Computed values

| Compound | Space group | System | Functional | Remark | Result | measured |
|---|---|---|---|---|---|---|
| ordered Pd2In0.5Ga2.5 | Cm, #8 | - | r2SCAN meta-GGA | - | density of electronic states g(E) within roughly 0.2 eV on either side of the Fermi level 0.253 states/eV per atom | - |
| Co3V2 | I4/mmm, #139 | - | LDA (VWN) | - | density of electronic states g(E) within roughly 0.2 eV on either side of the Fermi level 1.048 states/eV per atom; electron spin polarization in an energy window around EF -19.07 %; highest spin magnetic moment among all atomic sites 1.083 μB | - |
| NbBaP2 | R-3m, #166 | - | OFR2 | - | density of electronic states g(E) within roughly 0.2 eV on either side of the Fermi level 0.620 states/eV per atom; mean magnitude of the group velocity on the Fermi surface 3.642 10⁵ m/s | - |
| TaSnSe2 | P-6m2 | (11-20) surface, 8.5 Å film | HSE06 hybrid DFT | - | density of electronic states g(E) within roughly 0.2 eV on either side of the Fermi level 0.267 states/eV per atom | - |
| TaZr | P4/nmm, #129 | - | r2SCAN meta-GGA | - | density of electronic states g(E) within roughly 0.2 eV on either side of the Fermi level 1.250 states/eV per atom; mean magnitude of the group velocity on the Fermi surface 3.983 10⁵ m/s; free-carrier plasma energy averaged over all directions 5.584 eV; in-plane Drude plasma frequency 6.102 eV; ωp ∥ c 4.368 eV; bulk resistivity × MFP, directional mean 7.413 10⁻¹⁶ Ω m² | - |
| Zr3TiRh4 | P4/mmm | (110) surface, 11.0 Å film | DFT (PBEsol) | - | density of electronic states g(E) within roughly 0.2 eV on either side of the Fermi level 0.923 states/eV per atom | - |
| ordered ScMn2Si0.5Ge0.5C | Amm2, #38 | - | r2SCAN+rVV10 | - | density of electronic states g(E) within roughly 0.2 eV on either side of the Fermi level 0.406 states/eV per atom; electron spin polarization in an energy window around EF -11.63 %; highest spin magnetic moment among all atomic sites 1.818 μB | - |
| Pt4Rh(1 1 0) surface | I4/m, #87 | 8.7 Å film | DFT (PBEsol) | - | density of electronic states g(E) within roughly 0.2 eV on either side of the Fermi level 1.731 states/eV per atom | - |
| InSc2B2N5 | R3m, #160 | at 1.5 GPa | optB88-vdW | - | density of electronic states g(E) within roughly 0.2 eV on either side of the Fermi level 0.408 states/eV per atom | - |
| Pb4Ni3Pt2 | P3m1, #156 | on the lattice of Pt2Ni3Sn4 | HSE06 hybrid DFT | - | density of electronic states g(E) within roughly 0.2 eV on either side of the Fermi level 0.352 states/eV per atom | - |
| AuEuAs | P63/mmc, #194 | - | r2SCAN meta-GGA | - | density of electronic states g(E) within roughly 0.2 eV on either side of the Fermi level 0.399 states/eV per atom; electron spin polarization in an energy window around EF 94.62 %; highest spin magnetic moment among all atomic sites 6.915 μB | - |
| C54 TiSi2 | Fddd, #70 | +1.6% biaxial strain in the (100) plane | DFT (PBEsol) | - | density of electronic states g(E) within roughly 0.2 eV on either side of the Fermi level 0.381 states/eV per atom; free-carrier plasma energy averaged over all directions 5.067 eV; bulk resistivity × MFP, directional mean 12.19 10⁻¹⁶ Ω m²; strain energy per atom 8.275 meV/atom; average of the two in-plane principal stresses (tension taken as positive) 5.758 GPa | unstrained TiSi2 (Fddd): plasma energy = 4.2 eV (Drude fit to optical constants) |
| In2Cu2Rh4BC | I4/mmm, #139 | +6.75% shear strain between [110] and [001] | DFT-LDA | - | density of electronic states g(E) within roughly 0.2 eV on either side of the Fermi level 0.343 states/eV per atom | - |
| Ta3Ge5As | C2, #5 | - | HSE06 hybrid DFT | - | density of electronic states g(E) within roughly 0.2 eV on either side of the Fermi level 0.254 states/eV per atom | - |
| Ga2ScLa | P4/mmm, #123 | -1% uniaxial strain along [001] | mBEEF | - | density of electronic states g(E) within roughly 0.2 eV on either side of the Fermi level 0.587 states/eV per atom; mean magnitude of the group velocity on the Fermi surface 3.994 10⁵ m/s; strain energy per atom 0.629 meV/atom; uniaxial stress (+ tensile, − compressive) -1.348 GPa | - |
| WP2 | Cmc21 | (100) surface, 9.5 Å film | HSE06 hybrid DFT | - | density of electronic states g(E) within roughly 0.2 eV on either side of the Fermi level 0.413 states/eV per atom | - |
| Ga3Co4Ge(1 1 0) surface | P4/mmm, #123 | 10.0 Å film | r2SCAN meta-GGA | doubtful | density of electronic states g(E) within roughly 0.2 eV on either side of the Fermi level 0.389 states/eV per atom; electron spin polarization in an energy window around EF -26.46 %; highest spin magnetic moment among all atomic sites 1.183 μB | - |
| InZnMg | F-43m, #216 | on the lattice of MgAuIn | r2SCAN meta-GGA | - | density of electronic states g(E) within roughly 0.2 eV on either side of the Fermi level 0.331 states/eV per atom; mean magnitude of the group velocity on the Fermi surface 10.95 10⁵ m/s; free-carrier plasma energy averaged over all directions 7.121 eV; bulk resistivity × MFP, directional mean 11.56 10⁻¹⁶ Ω m² | - |
| Al5CuRh4(1 0 1) surface | P4/mmm, #123 | 11.6 Å film | optB88-vdW | - | density of electronic states g(E) within roughly 0.2 eV on either side of the Fermi level 0.398 states/eV per atom | - |
| GaZr2Mg2 | I4/mmm, #139 | - | r2SCAN+rVV10+SOC | - | density of electronic states g(E) within roughly 0.2 eV on either side of the Fermi level 0.600 states/eV per atom | - |
| ordered Hf0.25Zr0.75C | I4/mmm, #139 | - | optB88-vdW | - | density of electronic states g(E) within roughly 0.2 eV on either side of the Fermi level 0.141 states/eV per atom | - |
| MnCoBi3 | Cmmm | - | rev-vdW-DF2 | - | density of electronic states g(E) within roughly 0.2 eV on either side of the Fermi level 0.609 states/eV per atom; electron spin polarization in an energy window around EF -5.66 %; highest spin magnetic moment among all atomic sites 3.655 μB | - |
| RhMo2V3 | P4/mmm, #123 | on the lattice of Ta3Mo2Rh | HSE06 hybrid DFT | - | density of electronic states g(E) within roughly 0.2 eV on either side of the Fermi level 0.507 states/eV per atom | - |
| Ni3Pd2Co2(1 1 0) surface | Imm2, #44 | 10.4 Å film | r2SCAN+rVV10 | - | density of electronic states g(E) within roughly 0.2 eV on either side of the Fermi level 0.872 states/eV per atom; electron spin polarization in an energy window around EF -68.31 %; highest spin magnetic moment among all atomic sites 2.178 μB | - |